DFT results

LaGaPBi (C222<sub>1</sub>, no. 20) by HSE06 hybrid DFT (remark: doubtful: it includes the strain energy of another functional's geometry) → formation energy -0.78 eV/atom
Cu<sub>4</sub>O (Pma2, no. 28) by r2SCAN meta-GGA → formation energy -0.25 eV/atom
W<sub>2</sub>Mo<sub>5</sub>CrN<sub>8</sub> (P3m1, no. 156) by PET-OMat-S (machine-learned potential) → formation energy -0.44 eV/atom
SrPd<sub>4</sub>Au<sub>2</sub> (I4/mmm, no. 139) by r2SCAN meta-GGA → formation energy -0.37 eV/atom
ZrMoSi (I4/mmm, no. 139) by GGA-PBEsol → formation energy -0.70 eV/atom
La<sub>2</sub>NiSnS<sub>6</sub> (Pmc2<sub>1</sub>, no. 26) by r2SCAN+rVV10 → formation energy -1.50 eV/atom
Sc2Zn2Sn (P4/mbm) by GGA-PBEsol → formation energy -0.49 eV/atom
V<sub>7</sub>Cr<sub>6</sub> (R-3m, no. 166) by GGA-PBEsol → formation energy 0.03 eV/atom
MnIrPtAl (F-43m, no. 216) by WC → formation energy -0.57 eV/atom
TiMnAg<sub>6</sub> (P4/mmm, no. 123) by r2SCAN meta-GGA → formation energy 0.12 eV/atom
C16H10CoN12 (C2/m) by r2SCAN+rVV10 → formation energy 0.13 eV/atom
Ba<sub>2</sub>CaRuO<sub>6</sub> (Fm-3m, no. 225) by r2SCAN meta-GGA → formation energy -2.43 eV/atom
AlCrRhO<sub>6</sub> (P4<sub>2</sub>nm, no. 102) by r2SCAN meta-GGA → formation energy -1.91 eV/atom
CaNiSi (Pnma) by r2SCAN meta-GGA → formation energy -0.51 eV/atom
Sc<sub>4</sub>AgZn<sub>5</sub> (P4/mmm, no. 123) by r2SCAN meta-GGA → formation energy -0.33 eV/atom
CsNiPdF<sub>5</sub> (Imma, no. 74) by r2SCAN+U → formation energy -2.21 eV/atom
CsLiMoF<sub>6</sub> (C2, no. 5) by r2SCAN+U → formation energy -2.97 eV/atom
KInPaCl<sub>6</sub> (P-31c, no. 163) by r2SCAN+rVV10 → formation energy -2.00 eV/atom
Ta<sub>2</sub>WRu<sub>5</sub>B<sub>2</sub> (P4/mbm, no. 127) by r2SCAN meta-GGA → formation energy -0.46 eV/atom
Sr<sub>2</sub>PdGa<sub>3</sub> (Pmm2, no. 25) by PET-OMAD-S (machine-learned potential) → formation energy -0.58 eV/atom
La<sub>2</sub>CoAg<sub>3</sub>Si<sub>4</sub> (C222, no. 21) by SevenNet-0 (machine-learned potential) (remark: not the ground state) → formation energy -0.51 eV/atom
MnRh<sub>2</sub>Se<sub>4</sub> (Fd-3m, no. 227) by r2SCAN meta-GGA → formation energy -0.64 eV/atom
ScPd12Sn3 (P4/mmm) by r2SCAN meta-GGA → formation energy -0.59 eV/atom
epsilon-FeSi by OFR2 → formation energy -0.44 eV/atom; vs measured: formation enthalpy = -80.39 kJ/mol (298 K, calorimetry by Körber and Oelsen)